First-principles data

We ran r²SCAN on CoSF in P2/m (at 300 K) and found that its force from third-order IFCs as % of that from second-order IFCs at classical thermal displacements is 18, its four-phonon share of heat-carrying phonon scattering in per cent is 7 and its percentage of κ$_{lat}$ carried by phonon coherences is 2.
When Cs2Cu2Cl2IBr in Amm2 (+3% uniaxial strain along [001]) is calculated with r²SCAN (remark: without LO-TO splitting), the highest optical phonon frequency at Γ is 241 1/cm.
We ran SCAN on Cd5Ag in P4/mmm and found that its D(E) averaged from about 0.2 eV below to about 0.2 eV above E$_F$ is 0.370 states/eV per atom.
We ran r²SCAN on In6AlP3As4 in R3m and found that its formation energy from the elements is -0.14 eV per atom.
When CaPdGa$_2$Si in #107 is calculated with HSE06 (remark: without LO-TO splitting), the highest optical phonon frequency at Γ is 341 1/cm.
We ran r2SCAN+rVV10 on C30H20Co2N6O8 in P-1 and found that its number of electrons in occupied 2p states per N atom is 3.3, its band center ε_2p − E$_{VBM}$ of occupied N states is -5.91 eV, its number of electrons in occupied 1s states per H atom is 0.7 and its band center ε_1s − E$_{VBM}$ of occupied H states is -6.92 eV.
We ran HSE06 on Y$_2$Sc$_2$CBr$_4$Cl in #12 and found that its calculated band gap is 0.00 eV.
When C$_{10}$H$_{12}$N$_2$O$_4$ in #2 is calculated with LDA (remark: doubtful: it includes the strain energy of another functional's geometry), the formation energy from the elements is -0.50 eV per atom.
We ran r2SCAN+rVV10 on LiF (100) on PdP$_2$O$_6$ (210) and found that its ideal work of separation (W$_{sep}$) is 0.252 J/m^2, its shortest nearest-neighbor distance across the interface is 2.03 Å and its interface dipole Δ is -0.180 eV.
We ran PET-MAD-S 1.6 (machine-learned potential) on K2TiN2 in P-3m1 and found that its wavenumber of the lowest-lying optical phonon at the Brillouin zone centre (negative if imaginary) is -166.8 1/cm.
We ran r2SCAN+rVV10 on CaMgSe$_2$ in #63 and found that its m*$_{DOS}$ (electrons) is 0.69 mₑ, its effective density of states in the conduction band at 300 K is 1.4e+19 cm⁻³, its energy offset of the second conduction band from the first is 0.01 eV, its hole effective mass is 0.63 mₑ, its valence band DOS mass is 0.82 mₑ and its N$_v$ at 300 K is 1.9e+19 cm⁻³.
We ran r²SCAN on Ta$_3$S$_5$ in #1 and found that its NN Ta–S separation is 2.36 Å.
We ran r²SCAN on Re$_4$OsC in #164 and found that its calculated band gap is 0.00 eV.
We ran r2SCAN+U on Ba$_4$YFe$_3$O$_{12}$ in #2 and found that its elastic stiffness C11 is 191 GPa, its elastic stiffness C12 is 67.3 GPa, its elastic stiffness C13 is 65.7 GPa, its elastic stiffness C22 is 177 GPa, its elastic stiffness C23 is 67.6 GPa and its elastic stiffness C33 is 213 GPa.
When NbCl$_4$F in #2 is calculated with r2SCAN+rVV10 shifted to the HSE06 gap, the principal index of refraction at λ = 589 nm with vibration direction 29° from c is 1.99, the refractive index n at 42° from [010] (λ = 589 nm) is 2.00 and the refractive index at 589 nm in a direction 15° from the a axis is 2.26.
We ran r2SCAN+rVV10 on KAuTe$_3$ in #15 and found that its calculated E$_g$ (direct) is 0.98 eV and its calculated E$_g$ (with SOC) is 0.76 eV.
We ran HSE06 on Sb$_{\mathrm{Mo}}$ in CaMoO$_3$ in #62 (substitution level 1/8) (remark: doubtful: the cells may differ in a second way, such as a distortion that only some of them made, so their differences needn't come from the stated change) and found that its D(E) averaged from about 0.4 eV below to about 0.4 eV above E$_F$ is 0.177 states/eV per atom.
When C$_{10}$H$_{20}$O$_6$ in #4 is calculated with r2SCAN+rVV10 shifted to the HSE06 gap, the long-wavelength refractive index is 1.55, the electronic contribution to the dielectric constant is 2.39, the index of refraction n for 589 nm light is 1.56, the double refraction at long wavelengths is 0.019, the birefringence (λ = 589 nm) is 0.019 and the Abbe number (ν$_d$) is 79.
We ran r2SCAN+rVV10 on PuTeBr in #63 and found that its magnitude of the Pu spin magnetic moment with spin-orbit coupling is 4.63 Bohr magnetons.
When YMo2Fe10 in Immm is calculated with r²SCAN, the Y atomic magnetic moment μ(Y) is -0.32 Bohr magnetons and the Mo atomic magnetic moment μ(Mo) is -0.42 Bohr magnetons.
When CuAgAuZn in I-4m2 is calculated with r²SCAN, the spectral reflectance R(λ) at 450 nm is 48 %, the spectral reflectance R(λ) at 550 nm is 89 %, the spectral reflectance R(λ) at 633 nm is 95 % and the spectral reflectance R(λ) at 650 nm is 95 %.
When vanadium on the Be site in wurtzite BeO in #186 (defect formation energy minimized over growth conditions) is calculated with r2SCAN with HSE06 band edges, the defect formation energy of the -3 charge state for E$_F$ at the valence band edge is 29.16 eV.
We ran LDA on ScCd$_2$ in #191 (constrained to the ScZn$_2$ lattice) and found that its wavenumber of the lowest-lying optical phonon at the Brillouin zone centre (negative if imaginary) is -35.23 1/cm.
We ran r2SCAN+SOC on the (10$\bar{1}$0) surface of UPdIn in #189 (6.2 Å thin film) and found that its D(E) averaged from about 0.2 eV below to about 0.2 eV above E$_F$ is 0.995 states/eV per atom, its highest spin magnetic moment among all atomic sites is 2.778 Bohr magnetons and its magnitude of the largest atomic orbital magnetic moment is 1.364 Bohr magnetons.
When a film of Ni (111) on Ti-ended PbTiO$_3$ (100) is calculated with r2SCAN+rVV10 (remark: this method failed a lab check: a work of adhesion's change between two substrates), the separation work is 1.71 J/m^2, the min(W$_{sep}$, 2γ_metal) is 1.71 J/m^2 and the wetting angle θ is 108 degrees.
We ran r²SCAN on CaZn$_{13}$ in #226 and found that its phonon cutoff frequency is 238 1/cm, its centroid of the phonon DOS is 142 1/cm, its first-moment Debye temperature is 272 K, its largest frequency gap in the phonon band structure is 0 1/cm, its E$_{ZPE}$ is 26.3 meV atom⁻¹ and its constant-volume specific heat (Cv, 298 K) is 0.376 J/g·K.
When Th$_4$As$_3$S in #13 is calculated with r²SCAN, the mass per unit volume is 9.37 g/cm³, the decomposition energy (negative if stable) is 6 meV atom⁻¹, the crystal binding energy relative to isolated atoms is 6.12 eV per atom and the D(E$_F$) is 0.59 per eV per atom.
Experiment gives C8H4N2S2 (P21/c) at ambient pressure a volume of 11.69 Å³/atom (153 K, diffraction). When C$_8$H$_4$N$_2$S$_2$ in #14 (pressurized to 6 GPa) is calculated with r2SCAN+rVV10, the V/N is 9.3 Å³/atom.
We ran PBEsol+DMFT on HfNi2Si2 in I4/mmm and found that its largest lasting magnetic moment of any d shell in the paramagnetic regime is 0.048 Bohr magnetons and its largest instantaneous d-shell magnetic moment is 0.963 Bohr magnetons.
When KLaSrF$_6$ in #143 is calculated with PET-MAD-S 1.6 (machine-learned potential) (remark: doubtful), the wavenumber of the lowest-lying optical phonon at the Brillouin zone centre (negative if imaginary) is 43.19 1/cm.
When MnBr2 in P-3m1 (at 300 K) is calculated with r2SCAN+U+rVV10, the ω at 50% κ$_{ph}$ accumulation (100 nm grains) is 58 1/cm and the ω at 90% κ$_{ph}$ accumulation (100 nm grains) is 110 1/cm.
When Sr$_2$Ir$_2$In$_3$ in #12 is calculated with r²SCAN, the real part of the relative permittivity at 633 nm is -2.5 and the dielectric loss factor ε″ at 633 nm wavelength is 12.